Simulation summary

Formula; Symmetry; Case; Functional; Remark; Result; lab value
La2MnGaO6; P21/c; at 600 K; r2SCAN+U; -; "force from third-order IFCs as % of that from second-order IFCs at classical thermal displacements 21; percent 4-phonon contribution to τ⁻¹ of heat-carrying phonons 11; percentage of κ_lat carried by phonon coherences 32"; -
BaMg3P4O14; P2_1/c; temp. 300 K; r2SCAN; -; "median phonon mean free path for heat conduction 38 nm; median v_g (heat carriers) 3.4 km s⁻¹; median heat-carrier lifetime 10 ps"; -
Fr4RbHg3F12; Im-3m; -; r2SCAN; -; "intraband plasma frequency 0.89 eV; rms band velocity at the Fermi level 1.54 ×10⁵ m/s; ρ_0λ product 108 ×10⁻¹⁶ Ω m²; transport spin polarization P_t -100 %"; -
GaCsSe3; P2_1/c; arsenic substitutional on selenium (As_Se), 4e (0.05, 0.68, 0.86); r2SCAN+rVV10 with HSE06 band edges; -; "no. of unpaired e⁻ (charge +1) 0.00; no. of unpaired e⁻ (charge 0) 1; no. of unpaired e⁻ (charge -1) 0.00"; -
tetragonal WCaSr2O6; -; -; r2SCAN; "has imaginary modes; without LO-TO splitting"; highest phonon wavenumber at q = 0 (without LO–TO splitting) 838 cm-1; WCaSr2O6 (P21/c): highest zone-centre phonon = 818 cm⁻¹ (powder, Raman)
TbMn4Al8; I4/mmm; (100) surface, ending in TbAl4 over Al; r2SCAN; -; electron work function 4.20 eV; -
cristobalite-type BPO4; I-4; beryllium substitutional on boron (Be_B); HSE06; further charges may be stable; "trap level E_t − E_v (0/-1) 1.31 eV; trap depth E_c − E_t (0/-1) 8.21 eV"; -
hexagonal Na3Sb; -; -; PBEsol; -; "density 2.754 g cm⁻³; average nearest-neighbour interatomic distance 3.101 Å; unit-cell edge length a 5.306 Å; unit cell dimension c 9.435 Å; average distance from the Na site to its first coordination shell 3.369 Å"; density = 2.67 g/cm³ (hexagonal, calculated density), a = 5.36, c = 9.5 Å (α, hexagonal)
(01-12)-oriented Sc2O3 surface; R-3c; O-terminated, with Sc beneath, from the bulk band edges; r2SCAN; -; surface IP 5.98 eV; -
3R-NbSe2; R3m; -; rev-vdW-DF2; -; cell volume per atom 21.8 A^3/atom; volume = 21.62 Å³/atom (diffraction)
HfSe3; P2_1/m; -; MS0; -; N(E) within ~0.4 eV of E_F 0.063 states/eV per atom; -
hexagonal La2O3; P-3m1; vacancy of La next to interstitial H; HSE06; the host may rearrange around v_La–H_i(0); M_tot (q = 0) 0 Bohr magnetons; -
1L α-In2Se3 (tetrahedral In down)/RuAl (110); -; -; r2SCAN+rVV10; the sheet didn't stay whole; "unrelaxed separation energy per unit area 2.957 J m⁻²; interfacial spacing 2.129 Å; WF of the contact 4.829 eV; vacuum-level shift ΔE_vac upon sheet adsorption 0.310 eV"; -
SnPd2Ba2; C2/c; -; r2SCAN; -; "intraband plasma frequency 2.22 eV; rms band velocity at the Fermi level 2.83 ×10⁵ m/s; ρ_0λ product 31.1 ×10⁻¹⁶ Ω m²; minimum plasma frequency 1.71 eV; largest principal plasma frequency 2.59 eV; ρ_0λ along the best axis 25.0 ×10⁻¹⁶ Ω m²"; -
melt-quenched amorphous Cu55B16Zr16Co13; -; -; r2SCAN; a learned potential made the glass; "phonon heat capacity C_v(100 K) in the harmonic approximation 0.232 kJ/(kg K); phonon heat capacity C_v(150 K) in the harmonic approximation 0.301 kJ/(kg K); phonon heat capacity C_v(200 K) in the harmonic approximation 0.339 kJ/(kg K); phonon heat capacity C_v(250 K) in the harmonic approximation 0.362 kJ/(kg K); phonon heat capacity C_v(300 K) in the harmonic approximation 0.377 kJ/(kg K); phonon heat capacity C_v(400 K) in the harmonic approximation 0.395 kJ/(kg K)"; -
In3Pt7; C2/m; -0.8% [010] uniaxial strain; AM05; -; computed energy band gap 0.00 eV; -
monoclinic benzene (C6H6); P2_1/c; -; HSE06+BSE; -; "ground-state direct-exciton binding energy 2.190 eV; optical gap (lowest bright exciton) 4.690 eV; 589 nm refractive index with excitonic contributions included 1.838"; -
TaZrSTe3; P3m1; ε_biax = -1.5% in the (0001) plane; optB88-vdW; -; "N(E) within ~0.2 eV of E_F 0.674 states/eV per atom; mean in-plane stress σ_∥ (positive = tensile) -1.564 GPa"; -
ZnAu3Ca2Si4; P-4m2; -; r2SCAN; -; ΔE_f -0.46 eV per atom; -
ScBiS3; R3c; -; r2SCAN; without LO-TO splitting; highest phonon wavenumber at q = 0 (without LO–TO splitting) 341 cm-1; -
Sn3Pd2IrLa3; P-62m; -; PET-OMat-S (machine-learned potential); -; cell volume per atom 24.0 A^3/atom; -
glassy Si42.86N57.14; -; rhodium substitutional on silicon (Rh_Si), avg. over sites; HSE06; "this method missed its lab check in oxides; a learned potential made the glass"; "vertical transition level (+1 → 0) relative to the valence band maximum 1.51 eV; +1 → 0 charge transition level below the conduction band bottom, atoms fixed in the relaxed structure of charge state +1 2.72 eV; vertical transition level (0 → +1) relative to the valence band maximum 0.13 eV; 0 → +1 charge transition level below the conduction band bottom, atoms fixed in the relaxed structure of charge state 0 4.12 eV; vertical transition level (0 → -1) relative to the valence band maximum 2.38 eV; 0 → -1 charge transition level below the conduction band bottom, atoms fixed in the relaxed structure of charge state 0 1.83 eV"; -
AlSiO3; P-31m; aluminum vacancy (V_Al), at the defect's most favorable μ limit; r2SCAN with HSE06 band edges; -; energy of formation for net charge -3 with the electron chemical potential at the VBM 14.97 eV; -
Co2Ta2GeSi; I-42d; -; TASK; -; computed energy band gap 1.56 eV; -